{"compound": "triclinic WTa2ZrTl2O11", "space_group": "P-1", "method": "G0W0 from r²SCAN, before the exciton", "calculated band gap by G0W0, before the exciton [eV]": 3.15}
{"compound": "monoclinic ZnTlKI4", "space_group": "P21/m", "method": "r²SCAN+rVV10", "field gradient Vzz (Zn) [×10²¹ V/m²]": 0.84, "field gradient's asymmetry (Zn)": 0.55, "quadrupole coupling size (Zn) [MHz]": 2.48, "highest NQR line (Zn) [MHz]": 0.706}
{"compound": "monoclinic GaSeI", "space_group": "C2/m", "system": "cell parameters taken from AlSeI", "method": "DD-r²SCANH", "calculated smallest direct gap [eV]": 2.811}
{"compound": "RbPdAsS4", "space_group": "I4/mcm", "method": "HSE06", "calculated least direct gap [eV]": 2.81, "calculated band gap with spin-orbit coupling [eV]": 2.62}
{"compound": "hexagonal CuPtLa2Ge2", "space_group": "P-6m2", "method": "r²SCAN", "remark": "metallic, and in good metals electrons carry most of the heat", "electronic thermal conductivity by Wiedemann Franz at 300 K [W/(m K)]": 11, "bulk over shear modulus": 2.29, "longitudinal sound speed [km/s]": 4.18, "transverse sound speed [km/s]": 2.20, "mean sound speed [km/s]": 2.46, "Debye temperature [K]": 258, "minimum lattice thermal conductivity [W/(m K)]": 0.59}
{"compound": "orthorhombic GaZn6Ag5", "space_group": "Immm", "method": "r²SCAN", "elastic constant (C44) [GPa]": 49.3, "elastic constant (C55) [GPa]": 37.1, "elastic constant (C66) [GPa]": 53.3}
{"compound": "FePTe", "space_group": "P21/c", "method": "r²SCAN", "shear modulus [GPa]": 113, "Young's modulus [GPa]": 262, "Poisson ratio": 0.16, "density [g/cm³]": 7.16, "hydrostatic bulk modulus [GPa]": 129, "universal anisotropy index": 0.24}
{"compound": "orthorhombic PdNiGe2", "space_group": "Pmn21", "method": "r²SCAN", "resistivity times mean free path along worst axis [×10⁻¹⁶ Ω m²]": 17.9}
{"compound": "LaAuZn2Ge", "space_group": "Imm2", "method": "r²SCAN", "electrons per atom (filled shells, Zn 3d)": 10, "band centre from the Fermi level (filled shells, Zn 3d) [eV]": -7.48, "electrons per atom (filled shells, Ge 4s)": 1.5, "band centre from the Fermi level (filled shells, Ge 4s) [eV]": -8.75, "electrons per atom (filled shells, Ge 4p)": 3.5, "band centre from the Fermi level (filled shells, Ge 4p) [eV]": -2.85}
{"compound": "rhombohedral Zn3Au3Ti2", "space_group": "R3m", "method": "r²SCAN", "interband ε2 (3 eV)": 20, "interband ε2 (5 eV)": 13}
{"compound": "orthorhombic SiSe", "space_group": "Cmc21", "method": "r²SCAN", "refractive indices for light polarised (along a)": 2.884, "refractive indices for light polarised (along b)": 2.423, "refractive indices for light polarised (along c)": 2.957}
{"compound": "tetragonal CdSm2Ge2", "space_group": "P4/mbm", "method": "r²SCAN", "mean Bader charge (Sm) [e]": 1.42, "mean Bader charge (Cd) [e]": -0.37, "mean Bader charge (Ge) [e]": -1.23}
{"compound": "monoclinic MoKOCl4", "space_group": "P21/c", "method": "r²SCAN+U+rVV10", "volume [Å³ per atom]": 24.1}
{"compound": "tetragonal V4Cs2O9", "space_group": "P42/m", "method": "r²SCAN+U", "highest phonon frequency [cm-1]": 1022, "mean phonon frequency [cm-1]": 364, "Debye temperature of the mean phonon frequency [K]": 698, "widest phonon gap [cm-1]": 181, "zero point energy [meV/atom]": 67.7, "isochoric specific heat at 298 K [J/(g K)]": 0.459}
{"compound": "(10-10) hexagonal Ti3InN2 surface", "space_group": "P63/mmc", "method": "r²SCAN", "work function [eV]": 3.55}
{"compound": "TiPdGe/6H-SiC(0001) interface", "method": "r²SCAN with HSE06 band edges", "remark": "this method failed its lab check", "electron barrier [eV]": 0.85, "hole barrier [eV]": 2.06}
{"compound": "Mg(NH3)(H5BN)2", "space_group": "P21/c", "system": "(110) surface, ending in half a plane of H over half a plane of H, HB, 2 H (out of H2B), half a plane of N2H4, half a plane of H, half a plane of N2H4, B (out of H2B), half a plane of H, 2 H, 2 H, MgN2, half a plane of H and MgH2, from the bulk band edges", "method": "HSE06", "surface ionization energy [eV]": 7.40}
{"compound": "Ba2Ho(BO3)2Cl", "space_group": "P21/m", "observed": "volume = 15.98 Å³/atom (diffraction)", "method": "r²SCAN", "volume [Å³ per atom]": 15.9}
{"compound": "trigonal SrBa2Si6O12N2", "space_group": "P-3", "method": "r²SCAN", "static dielectric constant": 9.8}
{"compound": "cubic BaI2", "space_group": "Fm-3m", "observed": "BaI2 (Pnma): density = 5.15 g/cm³ (printed as specific gravity), cohesive energy = 3.55 eV per atom (heats of formation)", "method": "r²SCAN", "density [g/cm³]": 4.50, "energy above competing phases [meV/atom]": 10, "cohesive energy [eV/atom]": 3.59}
{"compound": "orthorhombic ordered PbZr0.6Ti0.4O3", "space_group": "Cmm2", "system": "conduction electrons", "method": "r²SCAN with spin–orbit coupling", "Seebeck coefficient at 600 K (doping 1e+18 per cm³) [μV/K]": -657, "Seebeck coefficient at 600 K (doping 1e+19 per cm³) [μV/K]": -459, "Seebeck coefficient at 600 K (doping 1e+20 per cm³) [μV/K]": -263, "Seebeck coefficient at 600 K (doping 1e+21 per cm³) [μV/K]": -87}
{"compound": "monoclinic NiCuO2", "space_group": "C2/m", "system": "+0.5% biaxial strain parallel to (001)", "method": "PET-OMat-S (machine-learned potential)", "energy relative to the unstrained cell [meV/atom]": 0.391, "mean in-plane stress, positive in tension [GPa]": 1.274}
{"compound": "tetragonal RuTaBa2O6", "space_group": "P4/mmm", "system": "N on the O site (NO) (next to 2 Ta), substituted fraction x = 1/24", "method": "r²SCAN+rVV10", "substitution energy [eV]": 3.63}
{"compound": "tetragonal RhTa", "space_group": "P4/mmm", "method": "PET-OMAD-S (machine-learned potential)", "remark": "without LO-TO splitting", "highest zone-center phonon frequency [cm⁻¹]": 193}
{"compound": "rhombohedral CdK2Rb2P2", "space_group": "R-3m", "method": "PBEsol", "lowest optical phonon at the zone centre (negative if imaginary) [cm⁻¹]": 44.29}
{"compound": "tetragonal Ag4LaBa3", "space_group": "P4/mmm", "method": "PET-OMat-S (machine-learned potential)", "volume [Å³ per atom]": 33.3}
{"compound": "trigonal OsBiCaO6", "space_group": "P-31c", "method": "HSE06", "calculated band gap [eV]": 0.00}
{"compound": "cubic Ti2NdKO6", "space_group": "Fm-3m", "method": "r²SCAN+rVV10", "shear modulus [GPa]": 123, "Young's modulus [GPa]": 306}
{"compound": "trigonal Y2TmN3", "space_group": "P-3m1", "method": "HSE06", "remark": "4f levels left out", "calculated band gap [eV]": 1.06}
{"compound": "Ti3Se", "space_group": "P42/n", "method": "r²SCAN", "mean Bader charge (Ti) [e]": 0.60, "mean Bader charge (Se) [e]": -1.81}
{"compound": "rhombohedral Np3Tl4LiTe8", "space_group": "R-3m", "method": "r²SCAN+rVV10", "field gradient Vzz (Li) [×10²¹ V/m²]": 0.00}
{"compound": "rhombohedral Ge4As2Te7(0001) on an orthorhombic LaAsTe(100) substrate", "method": "r²SCAN+rVV10 with HSE06 band edges", "conduction offset (film less substrate) [eV]": -0.57}